* KCd(CO3)F [P-6c2, #188]: r2SCAN meta-GGA Pugh's ratio B/G 2.44, P-wave velocity V_P 4.54 km/s, sound velocity v_T (shear mode) 2.33 km/s, Debye-averaged speed of sound 2.61 km/s, T_D 319 K, theoretical minimum κ_L 0.86 W/m-K
* CaPd4Zn2Al [R-3m, #166]: r2SCAN meta-GGA (remark: metallic, and in good metals electrons carry most of the heat) Pugh's ratio B/G 3.35, P-wave velocity V_P 3.76 km/s, sound velocity v_T (shear mode) 1.74 km/s, Debye-averaged speed of sound 1.96 km/s, T_D 229 K, theoretical minimum κ_L 0.62 W/m-K
* Ti4Ir2O [Fd-3m]: r2SCAN meta-GGA (remark: metallic, and in good metals electrons carry most of the heat) Pugh's ratio B/G 2.40, P-wave velocity V_P 5.86 km/s, sound velocity v_T (shear mode) 3.03 km/s, Debye-averaged speed of sound 3.39 km/s, T_D 419 K, theoretical minimum κ_L 1.1 W/m-K; vs lab value: Debye temperature 372 K (eta-carbide type, ceramic, calorimetric, heat capacity)
* ScMnFeGe2 [I-4m2]: r2SCAN meta-GGA (remark: metallic, and in good metals electrons carry most of the heat) Pugh's ratio B/G 1.81, P-wave velocity V_P 5.13 km/s, sound velocity v_T (shear mode) 2.89 km/s, Debye-averaged speed of sound 3.22 km/s, T_D 382 K, theoretical minimum κ_L 0.97 W/m-K
* Bi2CoMnO6 [C2/c]: r2SCAN+U Pugh's ratio B/G 2.05, P-wave velocity V_P 4.97 km/s, sound velocity v_T (shear mode) 2.70 km/s, Debye-averaged speed of sound 3.02 km/s, T_D 393 K, theoretical minimum κ_L 1.1 W/m-K
* Ca3MnN3 [P6_3/m, #176]: r2SCAN meta-GGA Pugh's ratio B/G 1.76, P-wave velocity V_P 6.89 km/s, sound velocity v_T (shear mode) 3.92 km/s, Debye-averaged speed of sound 4.36 km/s, T_D 516 K, theoretical minimum κ_L 1.3 W/m-K
* Y12Ni6Sb [Im-3, #204]: r2SCAN meta-GGA (remark: metallic, and in good metals electrons carry most of the heat) Pugh's ratio B/G 2.17, P-wave velocity V_P 4.18 km/s, sound velocity v_T (shear mode) 2.23 km/s, Debye-averaged speed of sound 2.49 km/s, T_D 256 K, theoretical minimum κ_L 0.57 W/m-K
* Rb3As [P63/mmc]: r2SCAN+rVV10 Pugh's ratio B/G 2.23, P-wave velocity V_P 2.55 km/s, sound velocity v_T (shear mode) 1.35 km/s, Debye-averaged speed of sound 1.51 km/s, T_D 129 K, theoretical minimum κ_L 0.24 W/m-K
* Sr3Si8P14 [P2_1/c, #14]: r2SCAN meta-GGA Pugh's ratio B/G 1.47, P-wave velocity V_P 6.16 km/s, sound velocity v_T (shear mode) 3.68 km/s, Debye-averaged speed of sound 4.07 km/s, T_D 435 K, theoretical minimum κ_L 0.97 W/m-K
* Y2TaRh4Ge3 [P-4m2]: r2SCAN meta-GGA (remark: metallic, and in good metals electrons carry most of the heat) Pugh's ratio B/G 3.82, P-wave velocity V_P 4.83 km/s, sound velocity v_T (shear mode) 2.13 km/s, Debye-averaged speed of sound 2.40 km/s, T_D 273 K, theoretical minimum κ_L 0.74 W/m-K
* Fe2IrPd [P4/mmm, #123]: r2SCAN meta-GGA (remark: metallic, and in good metals electrons carry most of the heat) Pugh's ratio B/G 2.24, P-wave velocity V_P 5.12 km/s, sound velocity v_T (shear mode) 2.71 km/s, Debye-averaged speed of sound 3.02 km/s, T_D 378 K, theoretical minimum κ_L 1.0 W/m-K
* Ni2Ti3V(PO4)6 [P1]: r2SCAN+U Pugh's ratio B/G 2.59, P-wave velocity V_P 8.04 km/s, sound velocity v_T (shear mode) 4.06 km/s, Debye-averaged speed of sound 4.55 km/s, T_D 591 K, theoretical minimum κ_L 1.7 W/m-K